When AgCo4Ni3 (P3m1) is calculated with PET-OMat-S (machine-learned potential), the volume is 11.7 Å³ per atom.
We ran r2SCAN+U on LiCrP2O7 (C2) and found that its volume is 10.3 Å³ per atom. Experimentally, LiCrP2O7 (P21) has a volume of 11.38 Å³/atom (296 K, diffraction).
We ran r2SCAN+D3(BJ)-ATM on CsKWO2F4 (Cm) and found that its volume is 17.6 Å³ per atom.
We ran DFT (r2SCAN) on CaHfZr2C2N2 (R3m) and found that its volume is 13.1 Å³ per atom.
When PbSn4Se5 (R-3m) is calculated with MACE-MPA-0 (machine-learned potential), the volume is 28.1 Å³ per atom.
When C15 HfCo2 is calculated with LAK, the volume is 14.5 Å³ per atom. Experimentally, it has a volume of 13.68 Å³/atom (diffraction).
We ran DFT-PBEsol on SrLa2ZrO6 (R-3) and found that its volume is 15.8 Å³ per atom.
When BiGe7O15F (P1) (NM calculation) is calculated with hybrid DFT (HSE06), the volume is 17.0 Å³ per atom.
We ran DFT (r2SCAN) on V5Ru (Cmmm) and found that its volume is 13.2 Å³ per atom.
We ran PET-OMat-S (machine-learned potential) on Ta2WB6 (R-3m) (-1% uniaxial strain along [11-20]) and found that its volume is 9.1 Å³ per atom.
When Au5InGe (P4/mmm) is calculated with DFT (r2SCAN), the volume is 18.8 Å³ per atom.
We ran hybrid DFT (HSE06) on PbPtCl4 (Cmc21) and found that its volume is 30.1 Å³ per atom.
We ran DFT (r2SCAN) on orthorhombic zinc tantalate and found that its volume is 11.3 Å³ per atom. In the lab, it shows a volume of 11.32 Å³/atom (diffraction).
When Mg3Y3Zn2Al (P-62m) is calculated with MS0, the volume is 23.1 Å³ per atom.
We ran DFT (r2SCAN) on Fe2NiPtN (P4/mmm) and found that its volume is 11.3 Å³ per atom.
When HfRh2Zn (Fm-3m) is calculated with HISS, the volume is 15.0 Å³ per atom.
We ran DFT (r2SCAN) on MgZr(SO4)3 (R3c) and found that its volume is 14.6 Å³ per atom.
We ran DFT (r2SCAN) on Zr2Rh (I4/mcm) and found that its volume is 19.9 Å³ per atom.
We ran hybrid DFT (HSE06) on double perovskite NaLa2TaO6 (under biaxial strain of -0.5% in the (001) plane) and found that its volume is 13.8 Å³ per atom.
We ran DFT (r2SCAN) on Rb2NaCaF6 (Fm-3m) and found that its volume is 17.3 Å³ per atom.
When NZP-type calcium zirconium phosphate is calculated with DFT (r2SCAN), the volume is 14.7 Å³ per atom.
When PbNiC2O6 (R-3m) (at 2.5 GPa) is calculated with DFT (r2SCAN), the volume is 11.2 Å³ per atom.
We ran DFT (r2SCAN) on Sr2Ca4SeTe5 (C2/m) (uniaxial strain ε = -1% along [010]) and found that its volume is 33.0 Å³ per atom.
When Ti2Ir3Al (P4/mmm) is calculated with HISS, the volume is 14.1 Å³ per atom.
We ran r2SCAN+U on SrCoF6 (C2/m) and found that its volume is 12.2 Å³ per atom.
We ran DFT (r2SCAN) on PdPt9Ga2 (P4/mmm) and found that its volume is 15.0 Å³ per atom.
We ran r2SCAN+rVV10 on KBiHgS3 (P21/m) and found that its volume is 28.2 Å³ per atom.
When Sr2PdAs3 (Fmmm) is calculated with r2SCAN+rVV10, the volume is 24.4 Å³ per atom.
When Cs2NaGaI4 (P2/m) is calculated with HSE03, the volume is 46.4 Å³ per atom.
We ran hybrid DFT (HSE06) on MgY2ScN (P4/mmm) and found that its volume is 21.5 Å³ per atom.
We ran optB88-vdW on Pb2V2O5(SeO3)2 (P-1) and found that its volume is 14.2 Å³ per atom. In the lab, it shows a volume of 14.04 Å³/atom (293 K, diffraction).
When Ta3Se2S4 (C2/m) is calculated with r2SCAN+rVV10, the volume is 20.5 Å³ per atom.